## Ca(OH)2 (CdI2 type (C6), P-3m1, Z = 1)
Lab-measured results
unit cell volume: 55.03 Å³, or 11.01 Å³ per atom

## C3HO5N5 (P21/c, 56 atoms per cell, 150 K, diffraction)
Lab-measured results
unit cell volume: 663 Å³, or 11.84 Å³ per atom

## Rb2PO3F (Pnma, 28 atoms per cell, 130 K, diffraction)
Lab-measured results
unit cell volume: 501.6 Å³, or 17.91 Å³ per atom

## Os2Pr (C15 Cu2Mg type, Fd-3m, Z = 8)
Lab-measured results
unit cell volume: 450 Å³, or 18.75 Å³ per atom

## YbPtP (AlB2-type, P-6m2, 3 atoms per cell)
Lab-measured results
unit cell volume: 54.37 Å³, or 18.12 Å³ per atom

## Si (Fd-3m, 8 atoms per cell, 298 K, diffraction)
Lab-measured results
unit cell volume: 160.2 Å³, or 20.02 Å³ per atom

## Mn2O3 (Ia-3, Z = 16, diffraction)
Lab-measured results
unit cell volume: 834.5 Å³, or 10.43 Å³ per atom

## Tb2Ti2S2O5 (I4/mmm, Z = 2, diffraction)
Lab-measured results
unit cell volume: 327.6 Å³, or 14.89 Å³ per atom

## MgCo (Fd-3m, Z = 48, diffraction)
Lab-measured results
unit cell volume: 1495 Å³, or 15.57 Å³ per atom

## As (R-3m, hexagonal axes, 6 atoms per cell)
Lab-measured results
unit cell volume: 128.4 Å³, or 21.40 Å³ per atom

## Pu5Si3 (W5Si3 type, I4/mcm, 32 atoms per cell)
Lab-measured results
unit cell volume: 709.1 Å³, or 22.16 Å³ per atom

## NdN (NaCl type, Fm-3m, Z = 4, structure type probable)
Lab-measured results
unit cell volume: 135.8 Å³, or 16.97 Å³ per atom

## LiMgBi (antifluorite type, F-43m, Z = 4)
Lab-measured results
unit cell volume: 308.9 Å³, or 25.74 Å³ per atom

## PtTe (R-3m, hexagonal axes, 12 atoms per cell, single crystal, 200 K, single-crystal X-ray diffraction)
Lab-measured results
unit cell volume: 267.9 Å³, or 22.33 Å³ per atom

## Te (trigonal (A8), P3121, 3 atoms per cell)
Lab-measured results
unit cell volume: 102 Å³, or 33.99 Å³ per atom

## LaYbSe3 (Cmcm, 20 atoms per cell)
Lab-measured results
unit cell volume: 528.2 Å³, or 26.41 Å³ per atom

## MgH4C2O6 (Fddd, 104 atoms per cell, 290 K, diffraction)
Lab-measured results
unit cell volume: 1054 Å³, or 10.14 Å³ per atom

## CuH12C3SN2O9 (P-1, Z = 2, 120 K, diffraction)
Lab-measured results
unit cell volume: 517.2 Å³, or 9.24 Å³ per atom

## Sr11Cd6Sb12 (C2/m, 58 atoms per cell, diffraction)
Lab-measured results
unit cell volume: 1861 Å³, or 32.08 Å³ per atom

## Ca2PdGe3 (P6/mmm, Z = 2)
Lab-measured results
unit cell volume: 261.5 Å³, or 21.79 Å³ per atom

## Hg3PClO4 (P213, 36 atoms per cell, X-ray diffraction)
Lab-measured results
unit cell volume: 570 Å³, or 15.83 Å³ per atom

## CdH12C4N2Cl4F4 (Pbca, Z = 4, 293 K, diffraction)
Lab-measured results
unit cell volume: 1285 Å³, or 11.89 Å³ per atom

## Ba2InSbO6 (cubic, Fm-3m, 40 atoms per cell, doubled perovskite cell)
Lab-measured results
unit cell volume: 565.4 Å³, or 14.14 Å³ per atom

## LaVO3 (orthorhombic perovskite, Pnma, 20 atoms per cell, 300 K, diffraction)
Lab-measured results
unit cell volume: 241.9 Å³, or 12.09 Å³ per atom

## LaInAu (Fe2P type, P-62m, Z = 3, X-ray powder diffraction)
Lab-measured results
unit cell volume: 223.1 Å³, or 24.79 Å³ per atom

## Ba5Si8O21 (C2/c, Z = 4, diffraction)
Lab-measured results
unit cell volume: 2110 Å³, or 15.52 Å³ per atom

## SiO2 (P42/mnm, Z = 2, single crystal, 297 K, single-crystal X-ray diffraction)
Lab-measured results
unit cell volume: 46.51 Å³, or 7.75 Å³ per atom

## Ba3Cu3Sc4O12 (tetragonal, I4/mcm, 88 atoms per cell, 300 K, neutron powder diffraction)
Lab-measured results
unit cell volume: 1194 Å³, or 13.56 Å³ per atom

## Pa (α, body-centred tetragonal, I4/mmm, 2 atoms per cell, 298 K, X-ray diffraction)
Lab-measured results
unit cell volume: 50.03 Å³, or 25.02 Å³ per atom

## CaO2 (Pna21, 12 atoms per cell, synchrotron powder X-ray diffraction)
Lab-measured results
unit cell volume: 151.2 Å³, or 12.60 Å³ per atom

## H3C2Cl3 (Pnma, 32 atoms per cell, 220 K, diffraction)
Lab-measured results
unit cell volume: 543.3 Å³, or 16.98 Å³ per atom

## Ge (diamond cubic (cF8-C), Fd-3m, 8 atoms per cell, secondary phase in Er-Li-Ge alloy, powder X-ray diffraction)
Lab-measured results
unit cell volume: 181 Å³, or 22.63 Å³ per atom